Simulation summary

When Au2SCl2 (P-1) is calculated with r2SCAN+rVV10, the C44 is 13.4 GPa, the C55 is 10.3 GPa, the C66 is 6.9 GPa, the C14 is -9.4 GPa, the C15 is 2.3 GPa and the C16 is -5.3 GPa.
When the cubic SrO(100)/cubic SrZrO3(100) interface is calculated with r2SCAN+rVV10 with HSE06 band edges, the valence band offset ΔEv (positive if lower in the substrate) is -0.932 eV and the conduction band offset ΔEc (positive if lower in the substrate) is -1.01 eV.
We ran r2SCAN on MgZnGa14 (Cmmm, #65) and found that its DOS at EF is 0.36 per eV per atom.
We ran r2SCAN+rVV10 on amorphous Al57Si23K20 oxide (remark: a learned potential made the glass) and found that its gravimetric density is 2.510 g/cc, its Young's modulus is 69.485 GPa, its average coordination number of the cations is 4.739, its mean bond distance is 2.085 angstrom and its formation energy per atom is -3.027 eV per atom.
We ran r2SCAN+rVV10 with HSE06 band edges on P63/mmc NbSe2(0001) on Fd-3m Si(111) (remark: this method failed a lab check: a barrier's change between two metals on one substrate) and found that its n-type Schottky barrier height is 0.19 eV and its p-type Schottky barrier height is 0.93 eV.
When a neutral chromium vacancy defect in CoCrFeO4 (Imma, #74) (28-atom simulation cell) is calculated with HISS (remark: not the ground state; doubtful: the run may have ended in a false, metastable or unconverged electronic or spin state), the total spin moment per cell is 38 μB.
We ran r2SCAN on Zr50B31Al19 metallic glass (remark: a learned potential made the glass) and found that its ρKG(300 K) is 226 μΩ cm.
When La3In4 (Cmcm) is calculated with r2SCAN, the DOS at EF is 0.59 per eV per atom.
When a sheet of AgGaP2Se6 (P-31c) (2 layers) is calculated with optPBE-vdW, the computed energy band gap is 0.7 eV. Experimentally, bulk AgGaP2Se6 (α, orthorhombic, Pbca) has a band gap of 2.6 eV.
When CrPS4 (P-1, #2) is calculated with r2SCAN+rVV10, the bulk/shear modulus ratio is 1.66, the P-wave velocity VP is 3.71 km s⁻¹, the transverse speed of sound is 2.15 km s⁻¹, the mean acoustic wave velocity is 2.38 km s⁻¹, the Debye characteristic temperature is 254 K and the minimum lattice contribution to the thermal conductivity is 0.57 W m⁻¹ K⁻¹.
We ran r2SCAN on the (110) surface of Li5SbO5 (C2/m, #12) and found that its surface energy per unit area is 0.9 J/m².
We ran HSE06 on rocksalt SrS (Fm-3m, #225) and found that its computed energy band gap is 3.4 eV. Measurements on SrS (Fm-3m) find a band gap of 4.1 eV.